{"formula": "Ag3AsI6", "sg": "C2/m, #12", "xc": "r2SCAN+rVV10", "crystallographic density D_x [g/cm3]": 6.10, "decomposition energy (negative if stable) [meV per atom]": 20, "cohesive energy [eV per atom]": 2.35}
{"formula": "CrCl3", "sg": "C2/m", "xc": "r2SCAN+U", "crystallographic density D_x [g/cm3]": 2.78, "decomposition energy (negative if stable) [meV per atom]": -287, "observed": "CrCl3 (phase not stated): density = 2.8 g/cm³"}
{"formula": "NaCsSe", "sg": "P4/nmm, #129", "xc": "PBE", "crystallographic density D_x [g/cm3]": 3.75, "decomposition energy (negative if stable) [meV per atom]": -32, "cohesive energy [eV per atom]": 2.58}
{"formula": "Be3CsSeI5", "sg": "C2, #5", "xc": "r2SCAN+rVV10", "crystallographic density D_x [g/cm3]": 4.38, "decomposition energy (negative if stable) [meV per atom]": 41, "cohesive energy [eV per atom]": 3.16}
{"formula": "Rb3BaAu2Sn2", "sg": "R-3m", "case": "no spin", "xc": "PBE", "crystallographic density D_x [g/cm3]": 4.51, "cohesive energy [eV per atom]": 2.45, "N(E_F) [per eV per atom]": 1.18}
{"formula": "Nb3HfB8", "sg": "P6/mmm, #191", "xc": "PBEsol", "crystallographic density D_x [g/cm3]": 8.142, "nearest-neighbor distance averaged over all atoms [Å]": 2.005, "a-axis lattice constant [Å]": 6.209, "c-axis lattice parameter [Å]": 3.321, "mean interatomic distance between hafnium and its 12 nearest neighbouring atoms [Å]": 2.448, "mean interatomic distance between niobium and its 12 nearest neighbouring atoms [Å]": 2.442}
{"formula": "MnLiPO4", "sg": "P21/c, #14", "xc": "r2SCAN+U", "crystallographic density D_x [g/cm3]": 2.97, "decomposition energy (negative if stable) [meV per atom]": 29, "observed": "MnLiPO4 (Pnma): density = 3.4 g/cm³ (theoretical (crystallographic) density)"}
{"formula": "AlZnNi3Ca", "sg": "P2/m, #10", "xc": "r2SCAN", "crystallographic density D_x [g/cm3]": 5.79, "cohesive energy [eV per atom]": 3.86, "N(E_F) [per eV per atom]": 0.53}
{"formula": "NaLaVO4", "sg": "P4/nmm", "xc": "r2SCAN+U", "crystallographic density D_x [g/cm3]": 5.13, "decomposition energy (negative if stable) [meV per atom]": 34}
{"formula": "triclinic LiTiO5P", "xc": "r2SCAN", "crystallographic density D_x [g/cm3]": 3.18, "decomposition energy (negative if stable) [meV per atom]": 14, "cohesive energy [eV per atom]": 5.81}
{"formula": "BiSrO2Cl", "sg": "Cmcm, #63", "xc": "PBE", "crystallographic density D_x [g/cm3]": 5.774, "nearest-neighbor distance averaged over all atoms [Å]": 2.496, "a-axis lattice constant [Å]": 5.794, "cell length b [Å]": 12.74, "c-axis lattice parameter [Å]": 5.675, "mean interatomic distance between chlorine and its 20 nearest neighbouring atoms [Å]": 3.719, "observed": "a = 5.711, b = 12.408, c = 5.589 Å (powder X-ray diffraction, on the paper's own axes)"}
{"formula": "RbGeBr3", "sg": "Pna21, #33", "xc": "r2SCAN+rVV10", "crystallographic density D_x [g/cm3]": 3.90, "decomposition energy (negative if stable) [meV per atom]": -5, "cohesive energy [eV per atom]": 3.05}
{"formula": "Ni7Co9H4", "sg": "R3m, #160", "xc": "r2SCAN", "crystallographic density D_x [g/cm3]": 8.80, "decomposition energy (negative if stable) [meV per atom]": 55, "cohesive energy [eV per atom]": 4.19, "N(E_F) [per eV per atom]": 0.87}
{"formula": "SnPd3La3P2", "sg": "P63/mmc, #194", "xc": "r2SCAN", "crystallographic density D_x [g/cm3]": 7.38, "decomposition energy (negative if stable) [meV per atom]": 49, "cohesive energy [eV per atom]": 5.03, "N(E_F) [per eV per atom]": 0.17}
{"formula": "Li2Si6O13", "sg": "Ccc2, #37", "xc": "r2SCAN+rVV10", "crystallographic density D_x [g/cm3]": 2.47, "decomposition energy (negative if stable) [meV per atom]": 17, "cohesive energy [eV per atom]": 6.25}
{"formula": "Al2MgS4", "sg": "I-4, #82", "xc": "r2SCAN", "crystallographic density D_x [g/cm3]": 2.21, "decomposition energy (negative if stable) [meV per atom]": 6, "cohesive energy [eV per atom]": 4.35}